1. RbH [Fm-3m, No. 225], lattice fixed to that of KH: GGA-PBE (remark: without LO-TO splitting) highest Γ-point phonon frequency 557 cm-1
2. B1 InN: AM05 (remark: without LO-TO splitting) highest Γ-point phonon frequency 276 cm-1; vs experiment: InN (F-43m): highest zone-centre phonon 457 cm⁻¹ (film, Raman scattering)
3. PbCs2Cl6 [Fm-3m, No. 225], -1.2% (001) biaxial strain: GGA-PBEsol (remark: without LO-TO splitting) highest Γ-point phonon frequency 264 cm-1
4. LuNa3F6 [P21/c, No. 14]: r²SCAN (remark: without LO-TO splitting) highest Γ-point phonon frequency 478 cm-1
5. NH4NaI2 [P-42m]: r2SCAN+rVV10 (remark: without LO-TO splitting) highest Γ-point phonon frequency 3251 cm-1
6. Cu2AgRh [P3m1, No. 156]: GGA-PBEsol (remark: without LO-TO splitting) highest Γ-point phonon frequency 251 cm-1
7. Na2Zn [I4/mcm]: SevenNet-0 (machine-learned potential) (remark: without LO-TO splitting) highest Γ-point phonon frequency 172 cm-1
8. NaAlI4 [I-4]: r2SCAN+rVV10 (remark: without LO-TO splitting) highest Γ-point phonon frequency 337 cm-1
9. CaPbPoTe [P4/mmm]: r2SCAN+rVV10 (remark: without LO-TO splitting) highest Γ-point phonon frequency 160 cm-1
10. Ga2MgTe4 [I-42m, No. 121]: r²SCAN (remark: without LO-TO splitting) highest Γ-point phonon frequency 256 cm-1
11. TiNbAl2 [Pmmm], on the lattice of TiWAl2: MACE-MPA-0 (machine-learned potential) (remark: without LO-TO splitting) highest Γ-point phonon frequency 360 cm-1
12. B2NP [Cm, No. 8]: PBE+D3 (remark: without LO-TO splitting) highest Γ-point phonon frequency 1047 cm-1
13. NiIr2TiSi4 [Pm, No. 6]: SevenNet-l3i5 (machine-learned potential) (remark: doubtful: it relaxed to a cell whose proportions differ from the given one's by over 8%; without LO-TO splitting) highest Γ-point phonon frequency 478 cm-1
14. cubic diamond (C), -0.8% uniaxial deformation along [001]: PET-OMAD-S (machine-learned potential) (remark: without LO-TO splitting) highest Γ-point phonon frequency 1300 cm-1; vs experiment: unstrained C (diamond, Fd-3m): highest zone-centre phonon 1332 cm⁻¹ (single crystal, T2g, Raman)
15. Al5Co [P2/m, No. 10]: GGA-PBEsol (remark: without LO-TO splitting) highest Γ-point phonon frequency 414 cm-1
16. rocksalt AgBr [Fm-3m, No. 225], under 2 GPa pressure: GGA-PBEsol (remark: without LO-TO splitting) highest Γ-point phonon frequency 100 cm-1; vs experiment: AgBr (Fm-3m) at ambient pressure: highest zone-centre phonon 79 cm⁻¹ (290 K, far-infrared reflection)